r2SCANh predicts that LiZnP (F-43m) has a calculated Eg (direct) of 2.71 eV, a theoretical density of 3.69 g/cm3 and a formation energy ΔEcp relative to the most competing phases of -133 meV atom⁻¹. r2SCAN meta-GGA gives K2O2 (Cmce) (no spin) a calculated Eg (direct) of 3.02 eV. HSE06 hybrid DFT gives orthorhombic Y3GaS6 (Cmc21, No. 36) a calculated Eg (direct) of 3.11 eV. As measured, it has a band gap of 2.88 eV (powder, optical absorption edge). HSE06 hybrid DFT gives monoclinic ordered Hg0.25Zn0.75O (C2, No. 5) a calculated Eg (direct) of 2.32 eV. r2SCAN+U+rVV10 gives rhombohedral KCoAsO4 (R-3, No. 148) a calculated Eg (direct) of 2.92 eV. r2SCAN+U gives monoclinic Rb4ScCr2F12 (Cm, No. 8) a calculated Eg (direct) of 2.28 eV. HSE06 hybrid DFT predicts that Na2PtSe2 (Cmc21) has a calculated Eg (direct) of 2.40 eV. r2SCAN+U gives monoclinic Li7CuFe2O10 (C2/m, No. 12) a calculated Eg (direct) of 1.20 eV. HSE06 hybrid DFT gives trigonal CaMn2Sb2 (P-3m1, No. 164) a calculated Eg (direct) of 1.98 eV and a theoretical density of 4.82 g/cm3. HSE06 hybrid DFT gives SrZnGaP2 (R-3m) a calculated Eg (direct) of 1.00 eV. HSE06 hybrid DFT gives tetragonal Pb2PoTe (P4/mmm, No. 123) a calculated Eg (direct) of 0.65 eV. HSE06 hybrid DFT gives K2PdBrF3 (Pma2) a calculated Eg (direct) of 3.28 eV.